Calculated properties

Lu3MoSm3Te2 in Amm2, #38 / the Hubbard-I limit (on PBEsol, with multiplets scaled to measurement) / energy of the unoccupied 4f level above the Fermi level 0.69 eV / lanthanide valence in the Hubbard-I approximation 3
phi-AgIn2 in I4/mcm, #140, (101) surface plane, 13.4 Å thick / r2SCAN meta-GGA / calculated energy band gap 0.0 eV; vs lab value: bulk AgIn2 (C16, I4/mcm): band gap 0 eV (a metal, no gap)
CaSnN2 in R-3m / r2SCAN+rVV10 / hole effective mass in the heaviest direction 0.90 m0 / separation ΔE between the top valence band and the next lower band at the hole band edge 0.48 eV / closest approach in energy of the next band to the lowest conduction band in the vicinity of the CBM 2.20 eV / minimum energy spacing between the highest and second-highest valence bands near the band edge 0.00 eV
SmAg2In in Fm-3m / r2SCAN meta-GGA (remark: 4f moments left out) / net magnetic moment μ 0.0 μ_B/atom
AgBSe4Tl2 in P-1, #2 / GGA-PBEsol / E_form -0.2 eV/atom
AlB2-type tantalum diboride in P6/mmm, #191, at 9 GPa / PET-OMAD-S (machine-learned potential) / atomic volume 9 Å^3/atom; vs lab value: TaB2 (P6/mmm) at ambient pressure: volume 8.90 Å³/atom (diffraction)
B4Ir4Lu in P42/nmc, #137 / r2SCAN meta-GGA / theoretical density 15.44 g/cm³ / decomposition energy (negative if stable) 52 meV/atom / atomisation energy per atom 6.92 eV/atom / electronic DOS g(EF) 0.37 per eV per atom
diamond NV⁻ (back-site Si, ¹³C abundance 0.65%, ²⁹Si abundance 6%) at strain ε = (+0.1, +0.1, 0)% / PBE (216 sites) and PyCCE / isotropic hyperfine coupling of ¹³C at C1 129 MHz / expected number of nuclear memories per defect 0.278 / T2* 2.90 µs / transverse relaxation time T2 1.50 ms
bismuth uranate (Bi2UO6) in P-3m1, #164 / r2SCAN+rVV10 / net magnetic moment μ 0.0 μ_B/atom
Cu2S4SiSn in P3121, #152 / r2SCAN+rVV10 / E_form -0.5 eV/atom
CoCl2 in P42/nmc / r2SCAN+U+rVV10 / exfoliation energy per unit area 13.1 meV/Å²
NbGa2 in Cmcm / r2SCAN meta-GGA / net magnetic moment μ 0.0 μ_B/atom
HfSnO4 in I41/amd / GGA-PBE / calculated smallest valence-to-conduction band gap at the same k-point 2.465 eV
InPt3Sc2 in P-3m1, #164 / r2SCAN meta-GGA / calculated energy band gap 0.0 eV
Ba2H5Ir in Pmn21, #31 / r2SCAN+rVV10 / atomic volume 16 Å^3/atom
AsB2Sb in R3m, #160, at 2 GPa / GGA-PBE / conduction-band effective mass 0.30 m0
Fe5Li9O14 in C2/m, #12 / r2SCAN+U / calculated lowest direct bandgap 0.54 eV
GeHfO8Sn2 in Pmmm, #47, +1.6% biaxial (100) strain at constant perpendicular cell length / MACE-MPA-0 (machine-learned potential) / strain energy Es 7.057 meV/atom / average in-plane normal stress (+ tensile, − compressive) 5.643 GPa
Ga2AlN3 in Pmn21 / r2SCAN with spin-orbit coupling / r²SCAN spin-splitting energy ΔE at the VBM 0.000 meV / r2SCAN Rashba coefficient αR at the valence band maximum 0.06 eV Å / r²SCAN VB-edge uniaxial spin fraction 100 % / conduction-band-edge spin splitting calculated with r²SCAN 0.000 meV / Rashba parameter at the conduction band minimum (r2SCAN) 0.00 eV Å
AuCGeMo2 in P3m1, #156 / GGA-PBE / E_form 0.0 eV/atom
AgCl6FeK2 in P21/c, #14 / r2SCAN+rVV10 / E_form -1.6 eV/atom
CdPdIr2O6 in Cmmm / r2SCAN meta-GGA / integrated solar absorptance A_sol of an optically flat surface 69 % / luminous transmittance in daylight (200 nm film) 3 %
Ca3GeTe4 in R3m, #160 / DD-r2SCANH with spin-orbit coupling / energy by which the lowest direct gap exceeds the band gap with the DD-r2SCANH functional 0.00 eV
LiCrSe2 in P-3m1 / r2SCAN meta-GGA / theoretical density 4.88 g/cm³ / decomposition energy (negative if stable) -61 meV/atom / atomisation energy per atom 3.65 eV/atom